Simulation summary

NiCa2O3Br (space group #129) was studied in PBEsol+DMFT, where its electronic heat capacity coefficient γ equals 39.830 mJ/(mol K²).

Within r2SCAN, half-Heusler RuNbSb is found to have a vibrational entropy (50 K) of 6.0 J/(mol K), a vibrational entropy (100 K) of 26.4 J/(mol K), a vibrational entropy (200 K) of 64.8 J/(mol K), a vibrational entropy (298 K) of 91.8 J/(mol K), a vibrational entropy (600 K) of 142.2 J/(mol K) and a vibrational entropy (1000 K) of 180.0 J/(mol K).

rock-salt TiN (space group Fm-3m) was studied in r²SCAN, harmonic, where its ratio of the lowest phonon gap's upper edge to its lower (1 if there is no gap) by r2SCAN equals 1.68, its zero-point energy by r2SCAN equals 73.2 meV per atom and its vibrational entropy at 298 K by r2SCAN equals 30.4 J/(mol K). Experiment gives it a standard entropy of 30.3 J/(mol K) (298 K).

Mg2NiAg (space group P4/mmm) was studied in PBEsol+DMFT, where its electronic heat capacity coefficient γ equals 4.948 mJ/(mol K²).

Within r2SCAN, Co2CaSi2N (space group #139) is found to have an energy above hull of 61 meV/atom, a cohesive energy of 5.01 eV/atom, a states at Fermi level of 0.50 per eV per atom, an unenhanced Sommerfeld coefficient of 7.08 mJ/(mol K²) and a density of 4.67 g/cm³.

Pd3Ta4Se12 (space group #12) was studied in r²SCAN+rVV10, where its energy above hull equals 29 meV/atom, its cohesive energy equals 4.91 eV/atom, its states at Fermi level equals 0.36 per eV per atom, its unenhanced Sommerfeld coefficient equals 16.0 mJ/(mol K²), its density equals 7.83 g/cm³ and its formation energy with spin-orbit coupling equals -0.743 eV/atom.

Within r2SCAN, Ca3Rh2Ge4 (space group C2/m) is found to have an energy above hull of 56 meV/atom, a cohesive energy of 4.39 eV/atom, a states at Fermi level of 0.51 per eV per atom, an unenhanced Sommerfeld coefficient of 10.80 mJ/(mol K²) and a density of 5.51 g/cm³.

Within harmonic phonons in HSE06 (as a correction to r²SCAN's), β-MoMgO4 (space group #12) is found to have a vibrational entropy at 298 K by HSE06 of 116.4 J/(mol K), a harmonic heat capacity at 298 K by HSE06 of 109.2 J/(mol K), a ratio of the lowest phonon gap's upper edge to its lower (1 if there is no gap) by HSE06 of 1.51, a highest phonon at Γ without the LO shift by HSE06 of 1018 cm⁻¹, a most imaginary phonon (negative, or 0 if there is none) by HSE06 of 0 cm⁻¹ and a lowest optical phonon at Γ (negative if imaginary) by HSE06 of 51 cm⁻¹. Measurements on MoMgO4 (C2/m) find a standard entropy of 119.1 J/(mol K) (298.15 K, heat capacity from 2 K) and a heat capacity of 111.17 J/(mol K) (298 K).

cubic TlI was studied in r²SCAN+rVV10, where its isochoric heat capacity (50 K) equals 42.6 J/(mol K), its isochoric heat capacity (100 K) equals 47.8 J/(mol K), its isochoric heat capacity (200 K) equals 49.4 J/(mol K), its isochoric heat capacity (298 K) equals 49.6 J/(mol K), its isochoric heat capacity (600 K) equals 49.8 J/(mol K) and its isochoric heat capacity (1000 K) equals 49.8 J/(mol K). In the lab, TlI (Cmcm) shows a heat capacity of 52.51 J/(mol K) (298 K).

Ni5Y2Si3 (space group #72) was studied in r2SCAN, where its energy above hull equals 42 meV/atom, its cohesive energy equals 5.26 eV/atom, its states at Fermi level equals 0.56 per eV per atom, its unenhanced Sommerfeld coefficient equals 13.2 mJ/(mol K²) and its density equals 6.31 g/cm³.

Within r2SCAN, a-Zr-W-Si (28 at.% W and 5 at.% Si, balance Zr) (remark: a learned potential made the glass) is found to have a states at Fermi level of 0.96 per eV per atom and a bare Sommerfeld coefficient of 2.8 ×10⁻⁴ k_B/K per atom.

BiCu2La5 (space group #140) was studied in r2SCAN, where its energy above hull equals 42 meV/atom, its cohesive energy equals 4.10 eV/atom, its states at Fermi level equals 0.90 per eV per atom, its unenhanced Sommerfeld coefficient equals 16.96 mJ/(mol K²), its density equals 7.12 g/cm³ and its formation energy with spin-orbit coupling equals -0.378 eV/atom.